First-principles data

triclinic BiZn2VO6 (space group P-1), n-type conduction | r2SCAN+SOC | maximum S²σ/τ at 300 K: 12 ×10¹⁰ W/(m K² s) | maximum S²σ/τ at 600 K: 16 ×10¹⁰ W/(m K² s) | maximum S²σ/τ at 900 K: 17 ×10¹⁰ W/(m K² s)
monoclinic Mg2HgTe3 (space group Cc), substitutional Ni on the Mg site, 4a site at (0, 0.08, 0) | r2SCAN+rVV10 with HSE06 band edges | ZPL energy for hole capture by the -1 charge state: 1.38 eV | relaxation energy for hole capture in charge state -1: 0.20 eV | average phonon energy ⟨ħω⟩ for hole trapping at a defect of charge -1: 16 meV | Huang–Rhys factor S (lower bound, hole capture, q = -1): 12.4 | classical NMP hole-capture barrier (initial charge state -1): 1.74 eV | luminescence peak if a centre of charge -1 captures a hole radiatively: 1.18 eV
monoclinic MoSSe (space group P21/m) | r2SCAN+rVV10 (remark: without LO-TO splitting) | highest phonon wavenumber at q = 0 (without LO–TO splitting): 453 cm^-1; vs observed: MoSSe (Janus 2H-type monolayer, P3m1): highest zone-centre phonon 444 cm⁻¹ (monolayer, 10 K, Raman)
hexagonal FeNi3 (space group P63/mmc), (10-10) face, FeNi-terminated, with 2 Ni beneath | DFT (r2SCAN) | magnetization integrated within the sphere around each topmost Fe atom: 3.24 μB | magnetization integrated within the sphere around each topmost Ni atom: 0.88 μB
monoclinic Nb2Cr3B4 (space group P21/c) | DFT (r2SCAN) | volume: 9.9 Å3/atom
hexagonal Zr3V2Sn3 (space group P63/mcm) | DFT (r2SCAN) | B0: 112 GPa
2D heterostructure BiClTe/SnSe2 | HSE06 with r2SCAN's spin-orbit shift | calculated band gap Eg of SnSe2: 1.45 eV | calculated band gap Eg of BiClTe: 1.54 eV
tetragonal ScMnSb2 (space group P4/nmm) | r2SCAN+SOC | m_orb(Sc) for M ∥ a: -0.002 μB
orthorhombic Ba6Ag5Bi (space group Immm) | DFT (r2SCAN) | DOS at EF with SOC: 0.80 per eV per atom
monoclinic Rb2BaMgF6 (space group P21/c) | DFT (r2SCAN) | Rb-site Vzz: -2.28 ×10²¹ V/m² | EFG asymmetry parameter η at the Rb site: 0.67 | size of the Rb NMR quadrupolar coupling CQ: 7.35 MHz | Rb NQR frequency ν_NQR (highest line): 3.94 MHz | Ba-site Vzz: -2.53 ×10²¹ V/m² | EFG asymmetry parameter η at the Ba site: 0.73
GdInPo2 (space group R-3m) | r2SCAN+rVV10 shifted to the HSE06 gap | calculated absorption edge offset above Eg: 0.86 eV | threshold energy for direct absorption of 10 per micrometer: 1.89 eV | absorption coefficient at 589 nm from direct transitions: 17 per μm | photovoltaic efficiency limit of a 0.5 μm film from direct optical transitions: 0.3 %
monoclinic NbVO4 (space group P2/c) | r2SCAN+U | Néel temperature: 28 K | mean-field ordering temperature: 57 K | Curie-Weiss temperature θCW: -43 K | magnon bandwidth: 16 meV | highest magnon speed: 5.2 km s⁻¹ | magnon velocity (minimum): 2.2 km s⁻¹
zinc blende beryllium telluride | DFT (r2SCAN) | powder SHG coefficient: 6.77 pm/V | maximum SHG coefficient d for parallel pump and harmonic polarizations: 9.25 pm/V | optical refractive index: 2.623 | nonlinear optical Miller delta δM: 0.033 pm/V; vs observed: refractive index 2.65 (at 589 nm)
hexagonal molybdenum ditelluride (MoTe2) (space group P-6m2), free-standing 2D crystal, thickness 1 layer | r2SCAN+rVV10 | mh* (harmonic average over directions): 0.628 m0
tetragonal Ca2Rh3IrSn4 (space group P-4m2) | DFT (r2SCAN) | shortest Rh–Sn bond length: 2.59 Å | shortest Ir–Sn bond length: 2.62 Å | shortest Ca–Sn bond length: 3.36 Å
ZrPt2Au (space group I4/mmm) | DFT (r2SCAN) | CIE 1976 lightness: 77 | CIELAB red-green coordinate a*: 2 | colour coordinate b*: -4 | C*ab: 5